Calculated properties

- Au₆MgZr (space group C2/m, monoclinic): DFT (PBEsol) density of states within about 0.4 eV of the Fermi level 0.358 states/eV per atom
- CdMn₂SSe₂ (space group Imm2, orthorhombic), on the lattice of CdZn2SSe2: HSE06 hybrid DFT calculated band gap 1.65 eV
- As₂FeO₈Tl (space group I-4m2, tetragonal): r²SCAN+U sizes of spin moments (with spin-orbit coupling, Fe) 4.14 μB
- CuGeYb (space group P6₃/mmc, hexagonal): r2SCAN meta-GGA volume 18.4 Å³ per atom [experiment: CuGeYb (P63mc): volume = 18.04 Å³/atom (diffraction)]
- Cs₂I₄Po (space group I4/mmm, tetragonal): r²SCAN+rVV10 field gradient Vzz (I) 46.6 ×10²¹ V/m², field gradient's asymmetry (I) 0.11, quadrupole coupling size (I) 776 MHz, highest NQR line (I) 232 MHz
- Hf₄MgN₂S (space group P-6m2, hexagonal): MS0 calculated band gap 0.00 eV
- Cl₄RbTlV (space group I4mm, tetragonal): r²SCAN+U+rVV10 formation energy -1.68 eV per atom
- K2CuCl4 (space group P42/mnm): r²SCAN+U formation energy -1.58 eV per atom [experiment: K2CuCl4 (phase not stated): formation enthalpy = -1104 kJ/mol, or -1.635 eV/atom (single crystal, 298.15 K)]
- BiLa₂Te (space group Cmme, orthorhombic), +1.5% biaxial strain in the (001) plane, other dimensions held: r2SCAN meta-GGA density of states within about 0.4 eV of the Fermi level 0.549 states/eV per atom, energy relative to the unstrained cell 6.149 meV/atom, mean in-plane stress, positive in tension 1.763 GPa
- S₈Sn₃Ti (space group P3m1, trigonal): DFT-LDA hole mass (harmonic mean over directions) 1.318 m_e
- Yb2In (space group Pnma): r2SCAN meta-GGA states at the Fermi level per eV per atom of its element (Yb 5d) 0.63, states at the Fermi level per eV per atom of its element (Yb 4f) 1.09, states at the Fermi level per eV per atom of its element (In 5s) 0.015, states at the Fermi level per eV per atom of its element (In 5p) 0.88
- Cs3Ca2I2Cl5 (space group I4/mmm): r²SCAN + SOC valence spin splitting 0.00 meV, valence spin splitting coefficient α 0.00 eV Å, conduction spin splitting 0.00 meV, conduction spin splitting coefficient α 0.00 eV Å
- NbV4Fe5 (space group P4/mmm): r²SCAN + SOC spin magnetisation 0.44 T
- V5P6O24Te (space group P1): r²SCAN+U magnetisation 0.080 T, spin polarisation at Fermi level 100 %
- juangodoyite Na2Cu(CO3)2 (space group P21/c): r2SCAN meta-GGA magnetisation 0.092 T
- Ba4Cu3Si20 (space group Pm-3n), (111) surface: r2SCAN meta-GGA surface energy 0.89 J/m²
- CsO₈PrS₂ (space group Pnna, orthorhombic): r2SCAN meta-GGA distance to the next valence band 0.00 eV
- Cs₃LaS₆Sm₂ (space group C2/m, monoclinic): r²SCAN+rVV10 (remark: 4f levels left out) energy above hull 5 meV/atom, density 4.64 g/cm³
- AgCl₆Hg₂K (space group C2/c, monoclinic): r²SCAN+rVV10 electrons per atom (filled shells, Cl 3p) 5.6, band centre from the valence band top (filled shells, Cl 3p) -2.55 eV
- Rb2SnCl4F2 (space group C2/m): r²SCAN+rVV10 energy above hull 34 meV/atom, cohesive energy 3.56 eV/atom, density 3.56 g/cm³, formation energy with spin-orbit coupling -2.203 eV/atom
- Sc2O2S (space group P63/mmc), interstitial Sc: r²SCAN with HSE06 band edges (remark: further charges may be stable) transition level above valence band (+3/+1) 1.88 eV, transition level below conduction band (+3/+1) 1.31 eV, transition level above valence band (+1/0) 2.65 eV, transition level below conduction band (+1/0) 0.54 eV, transition level above valence band (0/-1) 2.94 eV, transition level below conduction band (0/-1) 0.24 eV
- Ru₂Ta₃ (space group P4/mmm, tetragonal): r2SCAN meta-GGA mean Bader basin volume (Ta) 14.7 Å³, mean Bader basin volume (Ru) 18.4 Å³
- Hf₂Se₆Ta (space group C2/m, monoclinic): r²SCAN+rVV10 elastic constant (C44) 31.2 GPa, elastic constant (C55) 35.8 GPa, elastic constant (C66) 24.8 GPa, elastic constant (C15) 15.7 GPa, elastic constant (C25) 7.8 GPa, elastic constant (C35) 27.9 GPa
- CaLa₂O₆Zr (space group R3, rhombohedral), at 300 K: r2SCAN meta-GGA lattice thermal conductivity 4.7 W/(m K), isotopically pure lattice thermal conductivity 4.7 W/(m K), lattice thermal conductivity in 100 nm grains 2.6 W/(m K), lattice thermal diffusivity 2.1 mm²/s, isochoric heat capacity 2.29 MJ/(m³ K), heat capacity weighted anharmonic linewidth percent of frequency 3.2
- Br₃Li₆N (space group P2₁/c, monoclinic): r2SCAN meta-GGA distance to the next valence band 0.00 eV
- Nb₂NiS₅ (space group Cmcm, orthorhombic): r²SCAN+rVV10 layer spacing in the crystal 6.07 Å, shortest contact between layers 3.59 Å
- Pmc21 ScAlN2(010) [wurtzite (10-10)] on Cmc21 Si2N2O(110): r²SCAN+rVV10 work of separation 3.22 J/m², shortest distance across 1.79 Å, interface dipole -2.83 eV
- melt-quenched amorphous Ge₂₁Te₃₉Se₄₀ (at.%): r²SCAN with HSE06's shift (remark: a learned potential made the glass) refractive index at 1550 nm 3.299
- O₁₂TeW₃ (space group P1, triclinic): r2SCAN meta-GGA elastic constant (C44) 66.2 GPa, elastic constant (C55) 66.8 GPa, elastic constant (C66) 113 GPa, elastic constant (C14) 30.2 GPa, elastic constant (C15) 0.4 GPa, elastic constant (C16) -2.2 GPa
- As₃Ga₆InN₄ (space group R3m, rhombohedral), +1% biaxial strain in the (0001) plane: r2SCAN meta-GGA lattice constant a 3.618 Å, lattice constant c 62.13 Å, density 5.757 g/cm³, mean distance to the nearest neighbour 2.075 Å, shortest distance from As to its first shell of neighbours 2.336 Å, longest distance from As to its first shell of neighbours 2.626 Å
- CuGaMg₂S₄ (space group I-42m, tetragonal): r2SCAN meta-GGA electronic permittivity by r2SCAN 5.21
- ScZrNi4Al2 (space group P-6m2), (10-10) surface, ending in half a plane of Al over ScNi2: r2SCAN meta-GGA work function 3.88 eV